Calculated properties

* V3WSi2 (vanadium tungsten silicide) (Fmm2, No. 42): PET-OMAD-S (machine-learned potential) energy of formation -0.44 eV/atom
* Ba3As14 (P21/c): r2SCAN+rVV10 volume 27.8 Å³/atom; vs lab value: volume = 27.58 Å³/atom (diffraction)
* CuPt/Al2O3 interface: r²SCAN (remark: a learned potential made the glass) work function of the parted electrode 4.817 eV, unrelaxed work of separation 1.402 J/m²
* Sr4LaMg5 intermetallic (P4/mmm, No. 123): r²SCAN shear modulus 13.4 GPa, Young's modulus 33.6 GPa, Poisson ratio 0.25, density 2.83 g/cm³, hydrostatic bulk modulus 22.2 GPa, universal anisotropy index 2.1
* BaFe2IrO6(O2) (P-1, No. 2): r²SCAN nearest neighbours (O–O) 1.44 Å, nearest neighbours (Fe–O) 1.82 Å, nearest neighbours (Ir–O) 1.90 Å, nearest neighbours (Ba–O) 2.61 Å
* Zr2SnN (zirconium tin nitride) (P6_3/mmc, No. 194), (10-10) face: r²SCAN work function 3.35 eV
* non-crystalline B0.63Sr0.37O1.315: r2SCAN+rVV10 (remark: a learned potential made the glass) electronic dielectric constant 2.65, static dielectric constant 8.11
* NiOF3 (P-1, No. 2): r2SCAN+U+rVV10 shifted to the HSE06 gap computed onset above band gap 0.03 eV, onset of direct absorption at 10 per μm 2.36 eV, direct absorption at 589 nm 0.00 per μm, efficiency of an ideal solar cell 0.5 μm thick by direct absorption 15.6 %
* BiAlO3(11-20) grown on CaF2(110): r2SCAN+rVV10 with HSE06 band edges valence offset (film less substrate) 2.94 eV
* CuZnP2O7 (P-1, No. 2), evaluated at temperature T = 300 K: r²SCAN lattice thermal conductivity within one 100 nm grain (a) 4.0 W/(m K), lattice thermal conductivity within one 100 nm grain (b) 4.0 W/(m K), lattice thermal conductivity within one 100 nm grain (c) 2.2 W/(m K)
* Y5InTe4 (yttrium indium telluride) (I4/m, No. 87): r2SCAN+rVV10 energy of formation -1.41 eV/atom
* MnAu6Ag2 (C2/m), +2.4% biaxial strain in the (100) plane: HSE06 computed band gap 0.00 eV
* Rb4AgAuAs2 (rubidium silver gold arsenide) (C2/m, No. 12): r2SCAN+rVV10 electrons per atom (filled shells, Rb 4p) 6.0, band centre from the valence band top (filled shells, Rb 4p) -12.12 eV, electrons per atom (filled shells, Ag 4d) 9.8, band centre from the valence band top (filled shells, Ag 4d) -4.10 eV, electrons per atom (filled shells, Au 5d) 9.7, band centre from the valence band top (filled shells, Au 5d) -3.69 eV
* C6H12FeN8O8 (P-1, No. 2): r2SCAN+rVV10 (remark: without LO-TO splitting) top optical phonon 3631 cm-1
* ZnSnP2(110) grown on cubic CdS(110): r2SCAN+rVV10 (remark: not checked against measurements) valence offset (film less substrate) 0.91 eV, conduction offset (film less substrate) 0.68 eV
* Sc3Ni2Zn intermetallic (P4/mmm, No. 123): PET-OMat-S (machine-learned potential) volume 16.8 Å³/atom
* Cs3Rb2CuSbAs (R3m): GGA-PBEsol energy of formation -0.33 eV/atom
* C12H6N2O4Pb (Pmn21): r2SCAN+rVV10 electron density of states mass 2.0 m_e, effective density of conduction states at 300 K 6.8e+19 per cm³, distance to the next conduction band 0.07 eV, hole mass 2.2 m_e, hole density of states mass 2.2 m_e, effective density of valence states at 300 K 8.3e+19 per cm³
* CdHgS2 (cadmium mercury sulfide) (C2, No. 5), (010) biaxial strain, ε = +2.4%: TASK computed band gap 1.78 eV
* Zn8SeTe7 (P3m1, No. 156): Stillinger-Weber (force field) shear modulus (Hill average) 22.29 GPa, Young's modulus (Hill average) 59.08 GPa, elastic constant C11 86.47 GPa, elastic constant C12 42.72 GPa, elastic constant C13 39.34 GPa, elastic constant C33 91.59 GPa
* Cr5Sn intermetallic (Cmmm, No. 65): TPSS (remark: doubtful: it includes the strain energy of another functional's geometry) energy of formation 0.19 eV/atom
* Tl-2234 (I4/mmm, No. 139): r2SCAN+U electrons per atom (filled shells, Tl 6s) 1.0, band centre from the valence band top (filled shells, Tl 6s) -6.99 eV, electrons per atom (filled shells, Tl 6p) 0.7, band centre from the valence band top (filled shells, Tl 6p) -4.55 eV, electrons per atom (filled shells, Ba 5p) 5.9, band centre from the valence band top (filled shells, Ba 5p) -11.74 eV
* Ba2CuScO4 (barium copper scandium oxide) (P4/mmm, No. 123): r2SCAN shifted to the HSE06 gap refractive index at long wavelengths 2.03, electronic permittivity 4.13, refractive index at 589 nm 2.10, birefringence at long wavelengths 0.010, birefringence at 589 nm 0.016, Abbe number 21
* Hf2N2Se (P63/mmc), +1.5% biaxial strain in the (0001) plane, other dimensions held: HSE06 mean distance to the nearest neighbour 2.302 Å, shortest distance from N to its first shell of neighbours 2.147 Å, longest distance from N to its first shell of neighbours 2.158 Å
* K2MgSiSe4 (C2, No. 5): HSEsol energy of formation -1.15 eV/atom
* CaWO4 (I41/a), -1.5% uniaxial strain along [001]: SevenNet-l3i5 (machine-learned potential) lowest optical phonon at the zone centre (negative if imaginary) 71.51 cm⁻¹
* VNi2Rh6 intermetallic (C2/m, No. 12): r²SCAN energy of formation -0.14 eV/atom
* Ir2CoAl4 (R-3m): r²SCAN density of states within about 0.2 eV of the Fermi level 0.517 states/eV per atom
* Sr2TiPt4Ge3 (P-4m2): r²SCAN electrons per atom (filled shells, Ti 3d) 2.8, band centre from the Fermi level (filled shells, Ti 3d) -2.01 eV, electrons per atom (filled shells, Pt 5d) 9.1, band centre from the Fermi level (filled shells, Pt 5d) -3.79 eV, electrons per atom (filled shells, Ge 4s) 1.5, band centre from the Fermi level (filled shells, Ge 4s) -9.14 eV
* LaCoC (lanthanum cobalt carbide) (P4_2/mmc, No. 131), neutral C vacancy, 24-atom host supercell: HSE06 spin polarisation near the Fermi level -7.13 %, net spin moment of the cell 11.42 μB, largest spin moment on one atom 1.808 μB
* Sc3MoN4 (P2/c): r2SCAN+rVV10 largest atomic moment 0.89 μB, magnetisation 0.00 T, lead of parallel spins over the best other order -97 meV per magnetic atom
* BaBi15Ti12O48 (barium bismuth titanium oxide) (P1, No. 1): r²SCAN volume 13.0 Å³/atom